First-principles data

When Sr2RuMnO6 [P4/mbm] is calculated with r²SCAN (remark: doubtful), the near-Fermi-level density of states (DOS, window half-width ≈ 0.4 eV) is 0.207 states/eV per atom and the DOS spin polarization near EF is -28.35 %.

We ran r²SCAN on the point defect V_C⁰ (site 3 of 5) in trigonal NbWSi3C5 [P3m1] (cell size N_atoms = 40) and found that its near-Fermi-level density of states (DOS, window half-width ≈ 0.4 eV) is 0.317 states/eV per atom.

We ran HSE12s on orthorhombic RuPd5GeSi2 [Amm2] and found that its near-Fermi-level density of states (DOS, window half-width ≈ 0.4 eV) is 0.361 states/eV per atom.

We ran LDA on the point defect Ge_Al in L12 TiAl3 (on 1 of 24 sublattice sites) and found that its near-Fermi-level density of states (DOS, window half-width ≈ 0.4 eV) is 0.565 states/eV per atom.

We ran GAM on the point defect V_Si⁰ (site 1 of 3) in orthorhombic NbTi5Si6 [Immm] (cell size N_atoms = 24) and found that its near-Fermi-level density of states (DOS, window half-width ≈ 0.4 eV) is 0.706 states/eV per atom.

We ran LDA on triclinic Sn6CGe5 [P1] and found that its near-Fermi-level density of states (DOS, window half-width ≈ 0.4 eV) is 0.189 states/eV per atom.

We ran HSE06 on AgInSeS [Pm] (1 + 1 superlattice) and found that its near-Fermi-level density of states (DOS, window half-width ≈ 0.4 eV) is 0.094 states/eV per atom.

When Si5Ge3C2 [Cm] is calculated with PBEsol, the near-Fermi-level density of states (DOS, window half-width ≈ 0.4 eV) is 0.095 states/eV per atom.

We ran PBEsol+SOC on B19 TiAu and found that its near-Fermi-level density of states (DOS, window half-width ≈ 0.4 eV) is 1.006 states/eV per atom, its largest atomic spin magnetic moment is 0.679 μ_B and its highest atom-resolved orbital moment mL in absolute value is 0.002 μ_B. Experimentally, it has an ordered moment of 0.15 μB (for Ti, at 2 K, by neutron diffraction, on a polycrystal).

When the point defect V_Si⁰ in hexagonal TiPtSi [P63mc] (cell size N_atoms = 36) is calculated with HSE06, the near-Fermi-level density of states (DOS, window half-width ≈ 0.4 eV) is 0.254 states/eV per atom.

We ran r²SCAN on In2Ir2O7 [Fd-3m] and found that its near-Fermi-level density of states (DOS, window half-width ≈ 0.4 eV) is 0.607 states/eV per atom, its shear modulus (VRH average) is 93.96 GPa, its E_Hill is 246.1 GPa, its elastic constant C11 is 356.0 GPa, its elastic constant C12 is 145.1 GPa and its elastic constant C44 is 86.99 GPa.

We ran rev-vdW-DF2 on orthorhombic Ni5Al6 [Immm] and found that its near-Fermi-level density of states (DOS, window half-width ≈ 0.4 eV) is 0.399 states/eV per atom.

We ran r2SCAN+rVV10 on rhombohedral PtNi3S6 [R32] and found that its near-Fermi-level density of states (DOS, window half-width ≈ 0.4 eV) is 0.554 states/eV per atom and its energy relative to the ordered R3 structure is 5.100 meV/atom.

We ran HSEsol on Sn2TeS2 [C2/m] and found that its near-Fermi-level density of states (DOS, window half-width ≈ 0.4 eV) is 0.384 states/eV per atom.

When cubic InFeIr2 [Pm-3m] is calculated with vdW-DF-C09, the near-Fermi-level density of states (DOS, window half-width ≈ 0.4 eV) is 0.793 states/eV per atom, the DOS spin polarization near EF is -48.65 % and the largest atomic spin magnetic moment is 3.141 μ_B.

We ran MS-B86bl on monoclinic TiCu2Al3 [Pm] and found that its near-Fermi-level density of states (DOS, window half-width ≈ 0.4 eV) is 0.395 states/eV per atom.

We ran PBEsol on a neutral Sn vacancy in HfIrRhSn [I-4m2] (32-atom cell) (remark: doubtful) and found that its near-Fermi-level density of states (DOS, window half-width ≈ 0.4 eV) is 0.332 states/eV per atom.

When Ni12AlP3 [P4/mmm] (at 12 GPa) is calculated with LDA, the near-Fermi-level density of states (DOS, window half-width ≈ 0.4 eV) is 0.704 states/eV per atom.

We ran LDA on trigonal VMoWSi3C6 [P3m1] ((2,2) superlattice) and found that its near-Fermi-level density of states (DOS, window half-width ≈ 0.4 eV) is 0.442 states/eV per atom.

We ran HSE06 on trigonal CaScPt2Ga2 [P-3m1] and found that its near-Fermi-level density of states (DOS, window half-width ≈ 0.4 eV) is 0.462 states/eV per atom.

We ran r2SCAN+SOC on tetragonal IrMn [P4/mmm] and found that its near-Fermi-level density of states (DOS, window half-width ≈ 0.4 eV) is 0.962 states/eV per atom, its largest atomic spin magnetic moment is 3.017 μ_B and its highest atom-resolved orbital moment mL in absolute value is 0.077 μ_B.

We ran r²SCAN on monoclinic ordered Ag2Te0.5Se1.5S [Cm] and found that its near-Fermi-level density of states (DOS, window half-width ≈ 0.4 eV) is 0.461 states/eV per atom.

We ran HISS on orthorhombic ordered Ge0.5Si4.5C [Pmm2] and found that its near-Fermi-level density of states (DOS, window half-width ≈ 0.4 eV) is 0.008 states/eV per atom.

We ran HSE06 on As substituting for Si (site 2 of 2) in CaPd3Si2 [Imm2] (1 in 12) and found that its near-Fermi-level density of states (DOS, window half-width ≈ 0.4 eV) is 0.290 states/eV per atom.